Simulation summary

Crystal & Symmetry & System & Theory & Remark & Result & lab value \\
\hline
NaPO3 (sodium metaphosphate) & P21 & - & r2SCAN & - & electronic contribution to the dielectric constant 2.31 & - \\
CdV2(P2O7)2 & P-1 & - & r2SCAN+U & the magnetic order is undecided & maximum magnetic moment on an individual atom 1.53 Bohr magnetons; saturation magnetization 0.19 T; energetic preference for ferromagnetism over the lowest-lying alternative ordering 0.0 meV per magnetic atom & - \\
α-trilithium nitride & - & gap: HSE06 & the Bethe-Salpeter equation (on r2SCAN's bands) & - & BSE binding energy of the lowest singlet exciton 0.175 eV; energy of the first bright exciton relative to the lowest singlet exciton 0.000 meV; total oscillator strength of the lowest bright exciton 0.63 per nm³; lowest bright exciton oscillator strength for optimally polarised light 0.9 per nm³ & - \\
YbHO & F-43m & - & r2SCAN+rVV10 & - & net spin moment 0.00 Bohr magnetons per atom & - \\
Li2MgC & Fm-3m & - & r2SCAN+rVV10 & - & volume 9.9 Å3/atom & - \\
InGaZnO4 (indium gallium zinc oxide) & R3m & (11-20) surface plane, 5.0 Å slab & PBE & - & CBM depth below vacuum 4.75 eV & - \\
LiYSe2 & I41/amd & - & r2SCAN & - & ΔH_f -1.95 eV atom⁻¹ & - \\
La5HgN2 & Cmmm & - & r2SCAN & - & D_calc 7.33 g/cc; energy of cohesion 4.65 eV atom⁻¹; DOS at E_F 0.75 per eV per atom & - \\
NaBeH3 & P212121 & - & r2SCAN & - & volume 10.1 Å3/atom & - \\
Y7Ni8Zn14 & Fm-3m & - & r2SCAN & - & volume 16.6 Å3/atom & - \\
TaNS & P3m1 & - & r2SCAN+rVV10 & - & D_calc 7.62 g/cc; energy of cohesion 6.54 eV atom⁻¹ & - \\
CsVF4 & Pmmn & - & r2SCAN+U & - & average potential for lithium uptake down to 1.5 V 1.83 V; Li storage capacity down to 1.5 V 309 mAh/g; volumetric change when discharged against lithium to a 1.5 V cut-off 17 % & - \\
BInN2 & I-42d & - & PBEsol & - & G_VRH 123.4 GPa; Young's modulus (Voigt–Reuss–Hill average) 313.7 GPa; elastic stiffness constant C11 418.8 GPa; elastic stiffness constant C12 143.0 GPa; elastic stiffness constant C13 184.7 GPa & - \\
Sr3Fe4O8Cl2 & R-3 & - & PBE & - & maximum magnetic moment on an individual atom 3.17 Bohr magnetons; saturation magnetization 0.00 T; energetic preference for ferromagnetism over the lowest-lying alternative ordering -661 meV per magnetic atom & - \\
HfCo3 & Pm-3m & - & r2SCAN & - & D_calc 11.61 g/cc; energy of cohesion 5.22 eV atom⁻¹; DOS at E_F 1.04 per eV per atom & - \\
β-disilver telluride (010) & P21/c & 4.4 Å slab & revPBE & doubtful: it includes the strain energy of another functional's geometry & surface energy per unit area 0.20 J m-2 & - \\
FeB-type YPt & - & - & r2SCAN+rVV10 & - & ΔH_f -1.32 eV atom⁻¹ & formation enthalpy = -208 kJ/mol (powder, direct synthesis calorimetry at 1473 K) \\
Ce3Cu3Sb4 & I-43d & - & r2SCAN+rVV10 & the magnetic order is undecided & net spin moment 0.30 Bohr magnetons per atom & - \\
Mg3ZnF8 & Immm & - & PBEsol & - & relative energy vs. Cmmm ordering 0.329 meV atom⁻¹ & - \\
ThS2 & P63mc & - & r2SCAN+rVV10 & - & D_calc 5.73 g/cc; decomposition energy (negative if stable) 192 meV atom⁻¹; energy of cohesion 6.31 eV atom⁻¹ & ThS2 (Pnma): density = 7.3 g/cm³ (pycnometry), cohesive energy = 6.15 eV per atom (heats of formation) \\
NaSnN & P63mc & - & rev-vdW-DF2 & - & calculated E_g 1.04 eV & - \\
RbTlS & C2/m & - & PBEsol & - & volume 34.4 Å3/atom & - \\
GaB3SbAs3 & Ima2 & - & MACE-MPA-0 (machine-learned potential) & - & G_VRH 39.17 GPa; Young's modulus (Voigt–Reuss–Hill average) 102.6 GPa; maximum phonon frequency at Γ (simulation cell) 467.1 cm-1; relative energy vs. R3m ordering 25.72 meV atom⁻¹ & - \\
FeOs & Pm-3m & - & r2SCAN & - & calculated E_g 0.00 eV & - \\
Li2MnTeO6 & R3 & - & PBE & - & D_calc 4.99 g/cc; energy of cohesion 4.34 eV atom⁻¹ & - \\
TiMo & Cmmm & - & PBEsol with the coupling to phonons & - & γ 9.30 mJ/(mol K²) & - \\
SrSc2O4 (strontium scandate) & Pnma & - & r2SCAN, averaged at 300 K & - & average hole effective mass 2.41 m_0 & - \\
YAlN2 & R-3m & - & PBEsol & - & ΔH_f -1.62 eV atom⁻¹ & - \\
LiNiFeO3 & R3m & - & r2SCAN & - & maximum magnetic moment on an individual atom 3.74 Bohr magnetons; saturation magnetization 0.00 T; energetic preference for ferromagnetism over the lowest-lying alternative ordering -97.2 meV per magnetic atom & - \\
La2IrI & P-3m1 & - & phonons alone in PBEsol, at 300 K & - & electron mean free path λ (300 K) 6.8 nm & - \\
wurtzite aluminium nitride & P63mc & -0.75% axial strain in the [11-20] direction & GW (G0W0 from PBEsol) & - & calculated E_g^dir 5.822 eV & unstrained AlN (adamantine, P63mc): band gap = 6.2 eV (300 K) \\
B2 cobalt monoaluminide & - & - & PBEsol & - & bulk modulus B 194 GPa & bulk modulus = 162 GPa \\